[rVV10] Cd2MnCl6 (P-31m): calculated E_gap = 1.71 eV
[DFT (r2SCAN)] orthorhombic GaZnHf (Imma): calculated E_gap = 0.00 eV
[hybrid DFT (HSE06)] orthorhombic Be4LiN3 (Cmcm): calculated E_gap = 4.89 eV
[hybrid DFT (HSE06)] hexagonal Co3Mg2O8 (P63mc): calculated E_gap = 2.30 eV
[DFT (LDA)] YGa5AlN7 (R3m), on the lattice of YSc5AlN7 (remark: doubtful: the gap is so narrow that the bands may be crossed or inverted): calculated E_gap = 0.14 eV
[hybrid DFT (HSE06)] double perovskite ScNaCs2Br6 (Fm-3m): calculated E_gap = 4.59 eV
[rVV10] monoclinic C6H8N2O2 (P21/c): calculated E_gap = 2.07 eV
[B3LYP] tetragonal VEuO4 (I41/amd): calculated E_gap = 3.24 eV
[hybrid DFT (HSE06)] Cu2MgSiSe4 (Pmn21): calculated E_gap = 2.10 eV
[r²SCANh] trigonal Zn3Be3S4Te2 (P3m1), under biaxial strain of -0.75% in the (0001) plane: calculated E_gap = 2.42 eV
[DFT (r2SCAN)] cubic RhBiSe (P213): calculated E_gap = 0.44 eV
[N12] rock-salt TaC (Fm-3m), [111] axis strained uniaxially by +3%: calculated E_gap = 0.00 eV
[mBEEF] cubic Al (P4132), (001) facet, t_film = 10.4 Å: calculated E_gap = 0.00 eV [expt.: bulk Al (phase not stated): band gap 0 eV (a metal, no gap)]
[hybrid DFT (HSE06)] monoclinic RuCa2Li3O6 (C2/m): calculated E_gap = 3.04 eV
[hybrid DFT (HSE06)] K3V2MoO8 (P-3m1): calculated E_gap = 2.11 eV
[hybrid DFT (HSE06)] orthorhombic YSb5O14 (Pnma): calculated E_gap = 1.93 eV
[hybrid DFT (HSE06)] monoclinic Tc2MnTlO8 (C2/m): calculated E_gap = 0.00 eV
[hybrid DFT (HSE06)] orthorhombic TaThN3 (Pnma): calculated E_gap = 1.52 eV
[DFT-PBEsol] monoclinic V2NiO6 (C2/m): calculated E_gap = 0.55 eV
[DFT (r2SCAN)] cubic Ir2Sc2Ba3O12 (Pn-3m): calculated E_gap = 0.10 eV
[PBE0] Al2PSb (Pmc21), +1% biaxial strain in the (001) plane, other dimensions held: calculated E_gap = 2.09 eV
[hybrid DFT (HSE06)] rhombohedral U3ThCs3Se8 (R-3m): calculated E_gap = 0.82 eV
[hybrid DFT (HSE06)] tetragonal NpPrO2I2 (P4mm) (remark: 4f levels left out): calculated E_gap = 3.00 eV
[LAK] orthorhombic Zn3CdS4 (Amm2), under biaxial strain of +1.6% in the (001) plane: calculated E_gap = 2.60 eV [expt.: Cd0.25Zn0.75S (alloy, P63mc): band gap 3.2 eV (film, optical absorption)]